Simulation summary

Sr4Rh2Zn3 (C2/m) was studied in r2SCAN meta-GGA, where its principal component of the electric field gradient at the rhodium site equals 8.47 ×10²¹ V/m² and its asymmetry parameter of the electric field gradient at Rh equals 0.71.
orthorhombic NiEuO$_3$ (Pnma) was studied in HSE06 hybrid DFT, where its computed band gap in one spin channel equals 4.07 eV.
Within r2SCAN+rVV10 with HSE06 band edges, Sb on Ba's site in BaSb2Se4 (P21/c) (site 4e at 0.34 0.7 0.9, in the growth that favours it most) (remark: further charges may be stable) is found to have a formation energy with the Fermi level at midgap of 0.59 eV.
Within r2SCAN+rVV10, triclinic Bi$_5$O$_7$F (P$\bar{1}$) is found to have a computed minimum vertical gap between the valence and conduction bands of 3.08 eV and a computed band gap in the presence of spin-orbit coupling of 2.78 eV.
Within r2SCAN+U+rVV10, monoclinic PuCuCsCl$_6$ (C2) is found to have an energy above the hull (EAH) of 33 meV/atom, a crystallographic density D$_x$ of 4.03 g/cm3 and a formation energy with SOC of -1.862 eV atom⁻¹.
Within r2SCAN+rVV10, monoclinic Ag$_2$RbPSe$_2$S$_2$ (C2) is found to have a volume per atom of 24.1 A^3/atom.
hexagonal CuLa$_3$SiSe$_7$ (P6$_3$) was studied in r2SCAN+rVV10, where its compression modulus equals 59 GPa.
Within MACE-MPA-0 (a learned potential that was trained on PBE), at its own relaxed structure and not DFT's, L21 AlHfPd$_2$ is found to have a volume per atom of 16.6 A^3/atom.
Within r2SCAN+rVV10, RbSrCl3 (Pnma) is found to have a volume per atom of 32.6 A^3/atom.
Within r2SCAN+rVV10 with HSE06 band edges, 1L-PbO/1L-WSi$_2$N$_4$ (remark: this method failed a lab check: barrier for holes) is found to have a valence band offset (bottom layer relative to the top layer) of -0.420 eV.
Within r2SCAN meta-GGA, TiCo4Cu (F-43m) is found to have a Ti magnetic moment of -0.81 μB and a Co magnetic moment of 1.77 μB.
triclinic C$_8$H$_9$BrOS (P$\bar{1}$) was studied in r2SCAN+rVV10, where its elastic tensor component C$_{11}$ equals 19.1 GPa, its elastic tensor component C$_{12}$ equals 5.0 GPa, its elastic tensor component C$_{13}$ equals 10.8 GPa, its elastic tensor component C$_{22}$ equals 19.9 GPa, its elastic tensor component C$_{23}$ equals 12.7 GPa and its elastic tensor component C$_{33}$ equals 19.5 GPa.
Within MS1, tetragonal Al$_2$CuAgS$_4$ (I$\bar{4}$2m) is found to have a computed VBM–CBM gap of 1.89 eV.
triclinic C$_{24}$H$_{32}$CdN$_4$O$_{14}$S$_2$ (P$\bar{1}$) was studied in r2SCAN+rVV10, where its elastic tensor component C$_{24}$ equals -19.6 GPa, its elastic tensor component C$_{25}$ equals 7.3 GPa, its elastic tensor component C$_{26}$ equals -17.9 GPa, its elastic tensor component C$_{34}$ equals -7.2 GPa, its elastic tensor component C$_{35}$ equals 3.4 GPa and its elastic tensor component C$_{36}$ equals -4.6 GPa.
T′-type Ni$_2$La$_3$O$_6$ was studied in r2SCAN+U, where its rate of change of the top mode's frequency with pressure equals 3.3 cm-1/GPa, its Grüneisen parameter γ$_i$ of the highest-wavenumber mode equals 0.93, its minimum of −∂ln ω$_i$/∂ln V over modes with ω$_i$ ≥ 50 cm-1 equals 0.93 and its bulk modulus equals 138 GPa.
Within r2SCAN meta-GGA, OI-HfO$_2$ is found to have a VBM shift per unit temperature at room temperature excluding lattice expansion of 0.47 meV/K, a fixed-lattice zero-point renormalisation of the valence band edge of 281 meV and a valence band edge shift at room temperature (fixed lattice) of 362 meV.
Within r2SCAN+rVV10, orthorhombic AgSrCl$_4$ (Pmmn) is found to have a partial DOS of Ag 4d states at E$_F$ per eV and Ag atom of 0.23, a partial DOS of Sr 4d states at E$_F$ per eV and Sr atom of 0.007 and a partial DOS of Cl 3p states at E$_F$ per eV and Cl atom of 0.12.
Within r2SCAN meta-GGA, tetragonal GaCu$_2$BS$_4$ (I$\bar{4}$) is found to have a highest electromechanical coupling k² in the thickness-shear mode of 0.2 %, a maximum effective transverse piezoelectric coefficient e$_{31}$,f of 0.13 C/m² and a largest energy harvesting figure of merit e$_{31}$,f²/ε of 0.2 GPa.
Within mBEEF, the trigonal CrRbSe$_2$(11$\bar{2}$0) surface (P$\bar{3}$m1) (slab thickness = 3.8 Å) is found to have a magnetic moment of 0.75 μB per atom.
Within r2SCAN meta-GGA, tetragonal AuIrCa$_2$N (P4/mmm) is found to have a reflectivity for light of wavelength 450 nm of 53 %, a reflectivity for light of wavelength 550 nm of 54 %, a reflectivity for light of wavelength 633 nm of 56 % and a reflectivity for light of wavelength 650 nm of 57 %.
trigonal SnSrSO$_6$ (P312) was studied in BEEF-vdW, where its volume per atom equals 13.4 A^3/atom.
As measured, NiB (Cmcm) has a formation enthalpy of -46 kJ/mol (quoted from thermochemical reference data). tetragonal NiB (I4$_1$/amd) was studied in PET-OMat-S (machine-learned potential), where its ΔE$_f$ equals -0.22 eV atom⁻¹.
monoclinic Y$_2$C$_2$F (C2/c) was studied in r2SCAN meta-GGA, where its D(E$_F$) equals 0.24 per eV per atom.
V$_\text{Y}$ in ZnY$_2$Se$_4$ spinel was studied in HSE06 hybrid DFT (remark: further charges may be stable), where its transition level ε(+/3+) measured from the VBM equals 0.28 eV, its transition level ε(+/3+) measured down from the CBM equals 0.78 eV, its transition level ε(3−/+) measured from the VBM equals 0.91 eV and its transition level ε(3−/+) measured down from the CBM equals 0.15 eV.